compound, space group, case, functional, remark, result, observed
Ca4Bi2S (calcium bismuth sulfide), I4/mmm, -, r2SCAN+rVV10, -, magnitude of CQ(S) 7.04 MHz; highest nuclear quadrupole resonance frequency of sulfur 3.52 MHz, -
La4Ti3O12, P-1, -, HSE, -, calculated VBM–CBM gap 3.4 eV, "La4Ti3O12 (R-3): optical gap 3.9 eV (at an unstated temperature, from a diffuse-reflectance Tauc plot, on a powder)"
ordered In0.2Al0.8Sb0.6As0.4, R3m, in the GaAl4Sb3As2 lattice, r²SCAN, -, lowest optical phonon frequency at Γ (imaginary shown as negative) 36.51 1/cm, -
AgHg2GaS4 (silver mercury gallium sulfide), I-42m, vacant Ga site (Va(Ga)), r2SCAN with HSE06 band edges, further charges may be stable, (+3/+1) charge transition level above the VBM 0.58 eV; (+3/+1) charge transition level below the CBM 0.61 eV; (+1/-1) charge transition level above the VBM 0.81 eV; (+1/-1) charge transition level below the CBM 0.37 eV; (-1/-3) charge transition level above the VBM 1.12 eV; (-1/-3) charge transition level below the CBM 0.07 eV, -
ordered Mg0.2Zn0.8S, P3m1, -, HSE, -, "BTE-calculated a-axis lattice thermal conductivity κL at T = 300 K at the HSE06 level 22.50 W/m-K; κph,b (300 K, HSE06 BTE) 22.50 W/m-K; κL along c at 300 K (HSE06, phonon BTE) 12.33 W/m-K; phonon mean-free-path at a normalised accumulated thermal conductivity of 0.5 at 300 K (Peierls–Boltzmann equation, HSE06) 246.3 nm; mean phonon thermal conductivity κph at 300 K for isotopically pure material (Boltzmann transport, HSE06) 20.00 W/m-K; four-phonon scattering rate normalized to the total rate for heat-carrying phonons at 300 K (BTE at the HSE06 level) 11.2 %", -
(11-3)-oriented ordered Mg0.5Zn0.5Se surface, Cm, "MgZnSe2 termination above MgZnSe2, from the bulk band edges", HSE, -, valence band maximum below the vacuum level 6.6 eV, -
intermetallic ThV2Al20, Fd-3m, -, r²SCAN, -, density of states at the Fermi level 0.34 per eV per atom, -
CaIn2Te4 (calcium indium telluride), I422, -3% (001) biaxial strain, HSE, doubtful, electron band mass 0.25 m₀, -
BaGa2GeS6, P1, -, r²SCAN, -, effective electron mass at 23° to the [111] direction 0.62 m₀; effective electron mass at 17° to the [11−1] direction 1.7 m₀; effective electron mass at 16° to the [1−10] direction 3.3 m₀, -
FHOV, P212121, -, r2SCAN+U, -, calculated VBM–CBM gap 2.4 eV, -
CsNbO3 (cesium niobium oxide), P4mm, -, HSE, -, calculated smallest direct gap 3.915 eV, -
C6H9KO8, P21, -, r2SCAN+rVV10, -, bulk/shear modulus ratio 3.07; longitudinal speed of sound 4.84 km/s; transverse wave speed cT 2.31 km/s; average speed of sound 2.60 km/s; Debye temperature (ΘD) 375 K; κ_min 1.2 W/m-K, -